Computed values

| compound | symmetry | system | theory | remark | result | observed |
|---|---|---|---|---|---|---|
| Er2SiO4Se | Pbcm | at 600 K | r²SCAN | - | upper cut-off frequency enclosing 50% of the integrated spectral thermal conductivity κ(ω) 56 cm⁻¹; upper cut-off frequency enclosing 90% of the integrated spectral thermal conductivity κ(ω) 337 cm⁻¹ | - |
| HfZr3O8 | C222, No. 21 | yttrium on the zirconium site (site 1 of 2), 1/12 substitution | AM05 | doubtful: the moment doesn't fit the electron count, so bands are partly filled on this k-mesh | theoretical largest gap near EF 3.831 eV; theoretical energy separation between the highest filled and lowest empty states 0.000 eV | - |
| InAl4N5 | R-3m | - | GGA-PBEsol | - | min. optical phonon freq. at Γ (imag. as negative) 118.7 cm⁻¹; average lattice thermal conductivity at room temperature 18.80 W m-1 K-1; lattice thermal conductivity perpendicular to the c axis at room temperature 22.27 W m-1 K-1; c-axis phonon thermal conductivity κph at room temperature 11.86 W m-1 K-1; mean κ_lat of the monoisotopic crystal at room temperature 18.82 W m-1 K-1; mean clamped-ion dielectric constant 5.994 | Al0.8In0.2N (alloy, P63mc): electronic permittivity 4.57 (film, in the basal plane, 300 K, spectroscopic ellipsometry) |
| ZrTiSn2Se2 | P4mm, No. 99 | at a pressure of 4 GPa | HSE06 | - | mean density of states in a window of roughly ±0.2 eV centred on EF 0.211 states/eV per atom | - |
| C9H12N6O5 | P-1, No. 2 | - | HSE06 | - | theoretical minimum direct band gap 3.37 eV; theoretical electronic band gap Eg with SOC included 3.33 eV | - |
| AgCuPtO4 | C2/m, No. 12 | - | r²SCAN | - | elastic constant C11 187 GPa; elastic constant C12 117 GPa; elastic constant C13 111 GPa; elastic constant C22 277 GPa; elastic constant C23 106 GPa; elastic constant C33 182 GPa | - |
| ZnTi(BO3)2 | P21/c, No. 14 | vacancy on the zinc sublattice | r2SCAN with HSE06 band edges | - | no-phonon line energy for electron trapping by the defect in charge state -1 3.24 eV; E_rel (e⁻ capture at q = -1) 1.29 eV; mean phonon energy ħω for electron capture at q = -1 82 meV; lower-bound estimate of the Huang–Rhys parameter S for electron trapping in charge state -1 15.7; classical electron capture barrier for charge state -1 0.74 eV; Eem (radiative e⁻ capture, initial charge -1) 1.95 eV | - |
| PaTe2Br2 | C2/m, No. 12 | - | r2SCAN+rVV10 | - | density of states at the Fermi level with spin-orbit coupling 0.48 per eV per atom | - |
| Ba3ZnTiWO9 | P3m1, No. 156 | gap: own, wavelength: 589, thickness: 500 | r2SCAN with independent particles and r2SCANh's gap | - | polarization anisotropy of the absorption onset 0.03 eV; absorption coefficient at 589 nm 0.00 per μm; photovoltaic efficiency limit for an absorber thickness of 500 nm 0.0 %; ion-clamped dielectric constant within the independent-particle approximation (IPA) 4.70; Abbe value 24.7 | - |
| FeCoNiIr | Pmmm, No. 47 | - | r²SCAN | - | Vzz(Fe) 2.72 ×10²¹ V/m²; quadrupole asymmetry parameter for iron 0.44; Vzz(Co) -1.42 ×10²¹ V/m²; absolute value of the nuclear quadrupole coupling constant of cobalt 14.4 MHz; highest nuclear quadrupole resonance frequency of cobalt 3.00 MHz | - |
| CrFeP | Pnma, No. 62 | - | r²SCAN | - | gravimetric heat capacity (T = 300 K) 0.460 kJ/(kg K) | - |
| Gd5Si3 on Si(001), with segregated Zr | - | - | r2SCAN with HSE06 band edges | this method failed its lab check; 4f levels left out | ΦBn 0.13 eV; ΦBp 0.99 eV | - |
| SrCaGeS4 | P21/m, No. 11 | - | HSE06 | - | theoretical minimum direct band gap 3.60 eV; theoretical electronic band gap Eg with SOC included 3.39 eV | - |
| SrMgAgZn | R3m, No. 160 | - | r²SCAN | - | atomic volume 26 A^3/atom | - |
| C4H10Bi | P21/c, No. 14 | - | r2SCAN shifted to the HSE06 gap + spin-orbit coupling | - | principal refractive index at 589 nm (52° from a) 1.98; b-axis refractive index at 589 nm 2.12; refractive index at 29° from [001] at a wavelength of 589 nm 2.24 | - |
| Bi6MnTe10 | R-3m | at 300 K | r2SCAN+rVV10 | - | frequency ω at which the normalized cumulative κL of 100 nm grains reaches 50% 33 cm⁻¹; frequency ω at which the normalized cumulative κL of 100 nm grains reaches 90% 89 cm⁻¹ | - |